{"compound": "beta-ZrSi", "space_group": "Cmcm", "method": "DFT-PBE", "volume per atom [Å3/atom]": 17.7, "experiment": "volume = 17.49 Å³/atom (diffraction)"}
{"compound": "BaK₂I₄", "space_group": "I-42d, no. 122", "method": "DFT (r2SCAN)", "magnetic moment [Bohr magnetons per atom]": 0.00}
{"compound": "MgBe2F6", "space_group": "C2", "method": "DFT (r2SCAN)", "volume per atom [Å3/atom]": 17.1}
{"compound": "PtLi", "space_group": "P6₃/mmc, no. 194", "method": "DFT (r2SCAN)", "volume per atom [Å3/atom]": 13.6, "experiment": "PtLi (P-6m2): volume = 13.62 Å³/atom (diffraction)"}
{"compound": "NbRhSi", "space_group": "Pnma", "method": "DFT (r2SCAN)", "ρ_calc [g/cc]": 8.47, "decomposition energy (negative if stable) [meV/atom]": -150, "energy of cohesion [eV per atom]": 6.45, "DOS at EF [per eV per atom]": 0.19}
{"compound": "2H-niobium(IV) sulfide", "system": "2D slab, 3L", "method": "PBE+D3(BJ)", "cleavage energy [J m-2]": 0.55}
{"compound": "PtPdS4", "space_group": "P21/c", "method": "rev-vdW-DF2", "volume per atom [Å3/atom]": 19.6}
{"compound": "Mn₂La₃As₂F₇", "space_group": "Amm2, no. 38", "method": "r²SCAN+U", "maximum magnetic moment on an individual atom [Bohr magnetons]": 4.26, "μ0M [T]": 0.00, "lowest energy among non-FM spin configurations, referenced to FM [meV per magnetic atom]": -284}
{"compound": "Tl₅O₂Cl", "space_group": "Pm, no. 6", "method": "hybrid DFT (HSE06)", "volume per atom [Å3/atom]": 27.4}
{"compound": "CaAl2Si2-type Mg₂BaAs₂", "method": "DFT (LDA)", "compression modulus [GPa]": 53}
{"compound": "Pb₂Zn₁₅Lu₂", "space_group": "R-3m, no. 166", "method": "a learned potential, which relaxed it where DFT didn't", "MLFF-relaxed volume [Å3/atom]": 17.22, "formation energy after relaxation with a machine-learned potential only [eV per atom]": -0.106, "E_hull (ML potential only, no DFT relaxation) [meV/atom]": 92}
{"compound": "AuLaOSe", "space_group": "Cmme, no. 67", "method": "DFT (r2SCAN)", "ρ_calc [g/cc]": 8.61, "decomposition energy (negative if stable) [meV/atom]": -3, "energy of cohesion [eV per atom]": 5.35}
{"compound": "rock-salt LuS", "space_group": "Fm-3m", "system": "+1.5% biaxial strain in the (001) plane", "method": "DFT (r2SCAN)", "volume per atom [Å3/atom]": 19.8, "experiment": "unstrained LuS (Fm-3m): volume = 19.12 Å³/atom (diffraction)"}
{"compound": "hexagonal lithium cadmium borate", "method": "hybrid DFT (HSE06)", "volume per atom [Å3/atom]": 10.9, "experiment": "volume = 10.88 Å³/atom (diffraction)"}
{"compound": "MgRbAs", "space_group": "P-6m2, no. 187", "method": "DFT (r2SCAN)", "volume per atom [Å3/atom]": 32.2}
{"compound": "CuPt-ordered AlInP₂", "method": "hybrid DFT (HSE06)", "calculated Eg [eV]": 2.04, "experiment": "In0.5Al0.5P (zincblende random alloy, F-43m): smallest direct gap = 2.6 eV (film, low-temperature optical absorption)"}
{"compound": "LiPGeO₄", "space_group": "I-4, no. 82", "method": "DFT-PBEsol", "heat of formation [eV per atom]": -1.96}
{"compound": "Ir₂RhNdB₂", "space_group": "Cmmm, no. 65", "method": "DFT (r2SCAN)", "remark": "4f moments left out", "magnetic moment [Bohr magnetons per atom]": 0.00}
{"compound": "lead zirconate titanate 50/50", "space_group": "Pmm2, no. 25", "method": "DFT (LDA)", "volume per atom [Å3/atom]": 13.2}
{"compound": "YScN2", "space_group": "P-4m2", "method": "DFT-PBEsol", "heat of formation [eV per atom]": -1.63}
{"compound": "TiHgCs₂F₆", "space_group": "Fm-3m, no. 225", "method": "r²SCAN+rVV10", "heat of formation [eV per atom]": -3.13}
{"compound": "LiSi2BO6", "space_group": "P1", "method": "DFT (r2SCAN)", "heat of formation [eV per atom]": -2.80}
{"compound": "A15 trivanadium silicide", "space_group": "Pm-3n, no. 223", "method": "PW91", "volume per atom [Å3/atom]": 13.0, "experiment": "volume = 13.03 Å³/atom (diffraction)"}
{"compound": "In₃P₂Sb", "space_group": "I-4m2, no. 119", "method": "DFT-PBEsol", "volume per atom [Å3/atom]": 28.2}
{"compound": "CsPbF3", "space_group": "R3c", "method": "r²SCAN+rVV10", "maximum electromechanical coupling coefficient k_t² [%]": 9.1, "largest e33 over all crystal orientations [C/m²]": 0.75}
{"compound": "SnPtScK", "space_group": "F-43m, no. 216", "method": "DFT (r2SCAN)", "ρ_calc [g/cc]": 8.02, "energy of cohesion [eV per atom]": 3.81}
{"compound": "KH3F4", "space_group": "R-3c", "method": "DFT (r2SCAN)", "volume per atom [Å3/atom]": 11.5, "experiment": "volume = 11.86 Å³/atom (diffraction)"}
{"compound": "Sc₃Dy₂S₆", "space_group": "P-31c, no. 163", "method": "DFT (r2SCAN)", "heat of formation [eV per atom]": -2.20}
{"compound": "K₄I₃Cl", "space_group": "Im-3m, no. 229", "method": "PET-OMat-S (machine-learned potential)", "Poisson's ratio (Hill)": 0.313, "isotropic aggregate VP [km/s]": 2.584, "transverse acoustic velocity vT in polycrystalline form [km/s]": 1.347, "Debye temperature from elastic wave velocities [K]": 133.1}
{"compound": "Rh₅CaGe₃", "space_group": "Cmcm, no. 63", "method": "DFT (r2SCAN)", "ρ_calc [g/cc]": 8.37, "energy of cohesion [eV per atom]": 5.08, "DOS at EF [per eV per atom]": 0.82}
{"compound": "Bi₂NdLiNa₂", "space_group": "P3m1, no. 156", "method": "PET-OMat", "MLIP-predicted thermal pressure coefficient αK_T at 300 K [MPa/K]": 0.72}
{"compound": "ZrTiO4", "space_group": "Pca21", "method": "DFT (r2SCAN)", "shear modulus [GPa]": 78, "Young's modulus [GPa]": 205, "experiment": "ZrTiO4 (alloy, Pbcn): Young's modulus = 161 GPa (impulse excitation on ceramics of several porosities)"}